villiaumite (NaF) by PBEsol, harmonic -> PBEsol first phonon gap edge ratio (upper/lower, 1 if gapless) 1, ZPE (PBEsol) 40.6 meV atom⁻¹, PBEsol vibrational entropy S_vib at 298 K 52.0 J/(mol K), isochoric heat capacity at T = 298 K from harmonic lattice dynamics (DFT-PBEsol) 45.2 J/(mol K); vs lab value: standard entropy 51.5 J/(mol K) (298.15 K), heat capacity 46.8 J/(mol K) (298 K)
layered LiCoO2 [R-3m] by PBEsol, harmonic -> PBEsol first phonon gap edge ratio (upper/lower, 1 if gapless) 1, ZPE (PBEsol) 76.3 meV atom⁻¹, PBEsol vibrational entropy S_vib at 298 K 54.0 J/(mol K), isochoric heat capacity at T = 298 K from harmonic lattice dynamics (DFT-PBEsol) 72.0 J/(mol K); vs lab value: standard entropy 52.44 J/(mol K) (298.15 K, adiabatic calorimetry), heat capacity 71.56 J/(mol K) (298.15 K, adiabatic calorimetry)
tetragonal Li4TiAl2 [I4/mmm] by PBEsol, harmonic -> PBEsol first phonon gap edge ratio (upper/lower, 1 if gapless) 1, ZPE (PBEsol) 47.1 meV atom⁻¹, PBEsol vibrational entropy S_vib at 298 K 162.4 J/(mol K), isochoric heat capacity at T = 298 K from harmonic lattice dynamics (DFT-PBEsol) 153.3 J/(mol K)
orthorhombic LiSi4C2N3 [Cmc21] by PBEsol, harmonic -> PBEsol first phonon gap edge ratio (upper/lower, 1 if gapless) 1.08, ZPE (PBEsol) 106.0 meV atom⁻¹, PBEsol vibrational entropy S_vib at 298 K 93 J/(mol K)
Na2HfO3 [Immm] by PBEsol, harmonic -> PBEsol first phonon gap edge ratio (upper/lower, 1 if gapless) 1, ZPE (PBEsol) 57.3 meV atom⁻¹, PBEsol vibrational entropy S_vib at 298 K 126.6 J/(mol K), isochoric heat capacity at T = 298 K from harmonic lattice dynamics (DFT-PBEsol) 122.4 J/(mol K)
rhombohedral CdCN2 [R-3m] by PBEsol, harmonic -> PBEsol first phonon gap edge ratio (upper/lower, 1 if gapless) 1.71, ZPE (PBEsol) 94.7 meV atom⁻¹, PBEsol vibrational entropy S_vib at 298 K 86.0 J/(mol K)
orthorhombic Y2ScC4S [Imm2] by PBEsol, harmonic -> PBEsol first phonon gap edge ratio (upper/lower, 1 if gapless) 1.26, ZPE (PBEsol) 70.7 meV atom⁻¹, PBEsol vibrational entropy S_vib at 298 K 171.2 J/(mol K), isochoric heat capacity at T = 298 K from harmonic lattice dynamics (DFT-PBEsol) 155.2 J/(mol K)
hexagonal Ac3RuIr2Sn3 [P-62m] by PBEsol, harmonic -> PBEsol first phonon gap edge ratio (upper/lower, 1 if gapless) 1.09, ZPE (PBEsol) 18.7 meV atom⁻¹, PBEsol vibrational entropy S_vib at 298 K 405.0 J/(mol K)